First-principles data

Crystal  Symmetry  System  Theory  Remark  Result  measured
Er3NiSi3  C2/m  -  r²SCAN  -  shear modulus 72.1 GPa; Young's modulus 177 GPa; Poisson ratio 0.22; density 8.06 g/cm³; hydrostatic bulk modulus 107 GPa; universal anisotropy index 0.10  -
Fe(110)/TiN(110) (rock salt structure) interface  -  -  r²SCAN+rVV10  -  work of separation 3.73 J/m²; work of adhesion (at most twice the metal's surface energy) 3.73 J/m²; contact angle 71.7 degrees; spacing 1.96 Å  -
CN  Pnnm  at 8 GPa  DFT-LDA  -  volume 6 Å³ per atom  -
Ho2Te3  Fddd  -  r²SCAN+rVV10  4f levels left out  energy above hull 0.0 meV/atom; density 7.00 g/cm³; formation energy with spin-orbit coupling -1.646 eV/atom  -
tetragonal ordered Cs<sub>1.5</sub>Rb<sub>0.5</sub>Te  #115  -  r²SCAN+D3(BJ)  -  energy of formation -1.2 eV per atom  -
UK₂S₄  I4/mmm, no. 139  -  an independent-particle absorption spectrum (r²SCAN, shifted to HSE06's gap)  -  theoretical height of the onset of absorption above the band gap 0.13 eV; birefringence at 589 nm 1.551; refractive index at 589 nm 1.98  -
monoclinic Cs<sub>2</sub>Sc<sub>2</sub>ZrS<sub>6</sub>  #12  -  r²SCAN+rVV10  -  mean electron mass 0.78 electron masses  -
CaTlSCl  -  two-dimensional structure, 2L, parallel, top-layer Tl over bottom-layer S  rev-vdW-DF2  -  binding energy of the two layers 0.166 J/m²  -
amorphous Al-doped SiO<sub>2</sub> (15 cation % Al)  -  -  r²SCAN+rVV10  a learned potential made the glass; this method failed its lab check; its conductivities tend to be low  Allen-Feldman thermal conductivity at 300 K 0.950 W/(m K); thermal diffusivity at 300 K 0.547 mm²/s  -
tetragonal Cu<sub>2</sub>MgSiSe<sub>4</sub>  #121  n-type conduction  r²SCAN + spin-orbit coupling  -  Seebeck coefficient at 300 K (doping 1e+18 per cm³) -266 μV/K; Seebeck coefficient at 300 K (doping 1e+19 per cm³) -102 μV/K; Seebeck coefficient at 300 K (doping 1e+20 per cm³) -29 μV/K  -
VSi<sub>2</sub>/β-Ga<sub>2</sub>O<sub>3</sub>(001) interface  -  -  r²SCAN with HSE06 band edges  this method failed its lab check  electron barrier 0.22 eV; hole barrier 3.97 eV  -
rhombohedral elemental fluorine  #166  under 6 GPa pressure  r²SCAN+D3(BJ)  doubtful: two programs disagree under rVV10  hole mass (harmonic mean over directions) 2.730 m_e  -
trigonal NbVSnC  #164  -  r²SCAN  -  bulk modulus 156 GPa  -
tetragonal LiSiBO<sub>4</sub>  #82  -  r²SCAN  -  volume 9 Å³ per atom  volume 9.29 Å³/atom (diffraction)
monoclinic TlCeP<sub>2</sub>S<sub>6</sub>  #14  -  r²SCAN shifted to the HSE06 gap  -  refractive index at long wavelengths 2.19; electronic permittivity 4.78; refractive index at 589 nm 2.24; birefringence at long wavelengths 0.081; birefringence at 589 nm 0.086; Abbe number 30  -
ZrNa₂GeSe₄  P2/m, no. 10  -  r²SCAN  -  volume 24 Å³ per atom  -
hexagonal MgCu<sub>5</sub>  #189  -  r²SCAN  -  mean Bader basin volume (Mg) 5.2 Å³; mean Bader basin volume (Cu) 13.9 Å³  -
rhombohedral Bi<sub>2</sub>TeI  #166  n-type conduction  HSE06 + spin-orbit coupling  -  Seebeck coefficient at 600 K (doping 1e+18 per cm³) 11 μV/K; Seebeck coefficient at 600 K (doping 1e+19 per cm³) 9 μV/K; Seebeck coefficient at 600 K (doping 1e+20 per cm³) -12 μV/K; Seebeck coefficient at 600 K (doping 1e+21 per cm³) -39 μV/K  -
tetragonal IrZn<sub>3</sub>  #139  -  r²SCAN  -  plasma frequency 5.43 eV; rms Fermi velocity 7.08 ×10⁵ m/s; resistivity times mean free path 12.2 ×10⁻¹⁶ Ω m²; lowest plasma frequency 5.42 eV; highest plasma frequency 5.45 eV; resistivity times mean free path along best axis 11.5 ×10⁻¹⁶ Ω m²  -
rhombohedral NiAuCu<sub>2</sub>  #160  -  GGA-PBEsol  -  volume 13 Å³ per atom  -
monoclinic AlAsS<sub>3</sub>  #12  -  r²SCAN+rVV10  -  field gradient Vzz (Al) 1.42 ×10²¹ V/m²; field gradient's asymmetry (Al) 0.04; quadrupole coupling size (Al) 5.03 MHz; highest NQR line (Al) 1.51 MHz; field gradient Vzz (As) -17.6 ×10²¹ V/m²; field gradient's asymmetry (As) 0.13  -
monoclinic GaTe  C2/m  -  r²SCAN+rVV10  -  shear modulus 14.9 GPa; Young's modulus 37.0 GPa; Poisson ratio 0.24; density 5.38 g/cm³; hydrostatic bulk modulus 19.5 GPa; universal anisotropy index 2.8  density 5.44 g/cm³ (monoclinic), bulk modulus 36.1 GPa (high-pressure diffraction)
hexagonal CaTiB<sub>4</sub>  #191  -  SevenNet-0 (machine-learned potential)  -  lowest optical phonon at the zone centre (negative if imaginary) 202.3 cm⁻¹  -
cubic ScZrPd<sub>2</sub>  #225  -  r²SCAN  -  interband ε2 (3 eV) 4.7; interband ε2 (5 eV) 14  -
hexagonal SmPdTl  #189  -  r²SCAN  -  electrons per atom (filled shells, Sm 5d) 2.1; band centre from the Fermi level (filled shells, Sm 5d) -2.24 eV; electrons per atom (filled shells, Pd 4d) 9.3; band centre from the Fermi level (filled shells, Pd 4d) -3.16 eV; electrons per atom (filled shells, Tl 6s) 1.3; band centre from the Fermi level (filled shells, Tl 6s) -6.94 eV  -
tetragonal La<sub>5</sub>In<sub>4</sub>Sn  #123  -  r²SCAN  -  field gradient Vzz (Sn) 13.7 ×10²¹ V/m²; field gradient's asymmetry (Sn) 0.00  -
monoclinic Li<sub>3</sub>AlGa<sub>2</sub>O<sub>6</sub>  #8  -  GGA-PBEsol  -  theoretical smallest direct gap 1.169 eV  -
tetragonal MgCdZn<sub>2</sub>S<sub>4</sub>  #121  (001) face  r²SCAN  -  surface energy 0.7 J/m²  -
monoclinic Ca<sub>3</sub>MgN<sub>2</sub>  #12  -  r²SCAN+rVV10  -  volume 22 Å³ per atom  -
monoclinic Co<sub>3</sub>Pd<sub>4</sub>  #12  -  r²SCAN  -  energy of formation 0.0 eV per atom  -
orthorhombic Ir<sub>3</sub>Fe<sub>3</sub>Ni  #63  -  PBEsol+DMFT  not the ground state  largest lasting moment of a d shell in the paramagnet 1.904 μB; largest instantaneous moment of a d shell 2.388 μB  -
rhombohedral Ba<sub>3</sub>UFeSe<sub>6</sub>  #167  -  r²SCAN  not the ground state  density of states within about 0.4 eV of the Fermi level 0.314 states/eV per atom; spin polarisation near the Fermi level 66.05 %; largest spin moment on one atom 3.454 μB  -